compound; symmetry; case; method; remark; result
Sn2(SO4)3; R-3; -; r2SCAN+rVV10; -; specific isochoric heat capacity c_v at T = 298 K 0.522 kJ/(kg K)
ordered Hf0.5Zr0.5O2; -; B interstitial migration, ordered ferroelectric, q=+3; DFT-HSE06; this method missed its lab check; diffusion barrier along [1 0 0] 0.79 eV
monoclinic zirconium(IV) oxide; -; Nb-vacancy pair (Nb_Zr–V_Zr); DFT-HSE06; -; "trap level E_t − E_v (4−/3−) 4.65 eV; trap depth E_c − E_t (4−/3−) 0.55 eV"
K2SrP4O12; I-4; K vacancy; r2SCAN with HSE06 band edges; further charges may be stable; "no-phonon line energy for electron trapping by the defect in charge state 0 5.61 eV; d_FC (electron capture, initial charge state 0) 1.59 eV; average phonon energy for electron capture in charge state 0 78 meV; lower limit of the Huang-Rhys parameter for electron capture at q = 0 20.4; classical barrier for nonradiative electron capture in the 0 charge state 2.54 eV; PL peak position for radiative electron capture by the 0 charge state 4.02 eV"
InUS4; P2/m, #10; -; r2SCAN+rVV10; -; magnitude of the U spin magnetic moment with spin-orbit coupling 1.10 μ_B
ZnBeSi2N4; I-4, #82; -; a hybrid's calculation of manganese's light (HSE06 ΔSCF on r2SCAN+U's structure, scaled to measurement); -; photon energy of Mn(II) emission 1.944 eV
Hf2GaC; R-3m, #166; neutral Hf vacancy (V_Hf), 28-atom cell, from the pure elements; DFT-r2SCAN; -; formation enthalpy 5.14 eV
ordered AgTe0.5Se0.5S; Cc, #9; -; r2SCAN and r2SCAN+rVV10; -; frequency of the highest polar LO mode 353 1/cm